Calculated properties

M'-yttrium tantalate [P2/c, #13] by DFT (PBEsol) → static permittivity 16.3
MgRh2Ga [Fm-3m, #225] by DFT (PBEsol) → shear modulus 91 GPa, Young's modulus 233 GPa
Rh5Zn2Ga37 [P422, #89], wavelength: 633, thickness: 10 by r²SCAN, for the best-conducting or the mean polarisation → energy of the lowest plasmon for the best-conducting or the mean polarisation 14.92 eV
In2SiF6 [P-3m1] by r²SCAN+rVV10 → net moment 0.00 μB/atom
Mg2Ga [P-62m, #189] by DFT (r2SCAN) → volume 19.7 Å³/atom; vs expt.: Mg2Ga (P-62c): volume 20.15 Å³/atom (diffraction)
CaIr2Ge2 [I4/mmm, #139] by DFT (r2SCAN) → plasma energy in r2SCAN 4.34 eV, resistivity at 300 K of a square wire 8 nm wide in r2SCAN 25.2 μΩ cm, phonon-limited resistivity at 77 K by Ziman's formula in r2SCAN 2.59 μΩ cm, rise of the phonon-limited resistivity with temperature at 300 K in r2SCAN 0.36 % per K, Drude lifetime of the electrons at 300 K in r2SCAN 16.8 fs, ratio of the highest to the lowest resistivity by direction in r2SCAN 1.84
RbCaAs [F-43m] by r²SCAN+rVV10 → volume 31.0 Å³/atom
Mg2Au2Al [I4mm, #107] by r²SCAN, for the best-conducting or the mean polarisation → energy of the lowest plasmon for the best-conducting or the mean polarisation 10.44 eV
beta-lead dioxide by PBE+D3(BJ) → volume 14.4 Å³/atom; vs expt.: volume 13.88 Å³/atom (diffraction)
HfGeSe [P4/nmm, #129] by DFT (PBE) → density 9.56 g/cm³, energy above competing phases -22 meV/atom, cohesive energy 5.18 eV/atom, states at Fermi level 0.14 per eV per atom; vs expt.: density 9.8 g/cm³ (tetragonal, X-ray density from lattice parameters)
La2CI [P63/mmc, #194] by DFT (r2SCAN) → density 6.33 g/cm³, cohesive energy 5.09 eV/atom, states at Fermi level 0.54 per eV per atom
cubic perovskite cesium calcium iodide by DFT (r2SCAN) → volume 47.1 Å³/atom
zinc-blende SnGe, biaxial ε∥ = -1.6%, (001) plane by DFT-LDA → density of states within about 0.2 eV of the Fermi level 0.055 states/eV per atom
Pd2AuH2 [Imm2] by DFT (r2SCAN) → calculated band gap 0.00 eV
ZrIrH2 [Cmcm, #63], element: H by a learned potential, harmonic, on a structure that the potential relaxed and DFT didn't → lowest optical phonon at Γ (negative if imaginary) by a learned potential 110 cm⁻¹, highest phonon at Γ without the LO shift by a learned potential 1816 cm⁻¹, lowest phonon among the waves that double the cell (negative if imaginary) by a learned potential -72 cm⁻¹, most imaginary phonon (negative, or 0 if there is none) by a learned potential -72 cm⁻¹, top of the phonon spectrum by a learned potential 1819 cm⁻¹
potassium iron(II) fluoride [Cmmm, #65] by r²SCAN+U → density 3.61 g/cm³, energy above competing phases -21 meV/atom
Ba2ZrPbO6 [Fm-3m, #225], biaxial ε∥ = -3%, (001) plane by DFT (PBE) → mean electron mass 0.37 m_e
cadmium diarsenide [I4122, #98], biaxial ε∥ = -0.8%, (001) plane by PBE+D3 → energy relative to the unstrained cell 0.529 meV/atom, mean in-plane stress, positive in tension -0.422 GPa
Li2Cr3Ni9P7 [P-6, #174], double counting: fixed, kelvin: 600 by PBEsol+DMFT at 600 K with a fixed double counting, paramagnetic → paramagnet's gap by DMFT 0.0 eV, mass enhancement by DMFT 1.7, electronic heat capacity coefficient γ by DMFT, per formula unit 42.7 mJ/(mol K²), paramagnet's largest lasting local moment along one axis by DMFT 0.9 μB, largest instantaneous local moment along one axis by DMFT 2.19 μB
SrCu2GeAs [I4mm, #107] by anisotropic Eliashberg theory in PBEsol → superconducting temperature by anisotropic Eliashberg theory 0.0 K
SrNiP [P-6m2, #187] by DFT (PBEsol) → phonon-limited resistivity at 300 K along the best direction 12.58 μΩ cm, ratio of the highest to the lowest resistivity by direction 16.06, phonon-limited resistivity at 77 K by Ziman's formula 2.39 μΩ cm, rise of the phonon-limited resistivity with temperature at 300 K 0.38 % per K, Drude lifetime of the electrons at 300 K 13.4 fs, plasma energy in PBEsol 4.47 eV
MgSiO2(OH)2 [Pm, #6] by r²SCAN+D3 → density 3.23 g/cm³, energy above competing phases 190 meV/atom; vs expt.: MgSiO2(OH)2 (phase H, Pnnm): density 3.47 g/cm³
30% AlAs-alloyed GaAs:Mg (N_Mg = 10^16.5 cm⁻³, T_growth = 800 °C, anion share = 0.05) by VASP (PBEsol with hybrid band edges) → log10 of the holes per cm³ 16.49, log10 of the compensating charge per cm³ 12.57, supersaturation -0.634 eV
cadmium bromide, ultrathin sheet, bilayer, 0° twist, Br atop Cd by rev-vdW-DF2 → binding energy of the two layers 0.188 J/m²
MoTeO6 [P-1, #2] by r²SCAN, of the electrons alone, at long wavelengths → refractive index 2.337, birefringence 0.197
FePt2Ni4 [R-3m, #166], -2.4% biaxial strain in (0001), no Poisson relaxation by PET-OMat-S (machine-learned potential) → energy relative to the unstrained cell 27.66 meV/atom, mean in-plane stress, positive in tension -15.82 GPa
ThCr2Si2-type SrPd2Sb2 by r²SCAN+rVV10 → energy of formation -0.81 eV/atom
ThSb [Fm-3m], (100) surface by DFT (r2SCAN) → surface energy 0.66 J/m2
Li2FeBO4 [I212121, #24] by r²SCAN+U → net moment 0.00 μB/atom
double perovskite Gd2CoMnO6 by DFT (PBE) → density 7.68 g/cm³, energy above competing phases 15 meV/atom, cohesive energy 5.93 eV/atom
CsKCoO3 [P21/m, #11] by r²SCAN+U → density 3.85 g/cm³, energy above competing phases 25 meV/atom
Pb4TeS3 [Pm-3m, #221] by DFT (PBEsol) (remark: doubtful: the cell and its end members may not have kept one structure) → energy of mixing from PbTe and PbS in the Fm-3m structure 72.15 meV/atom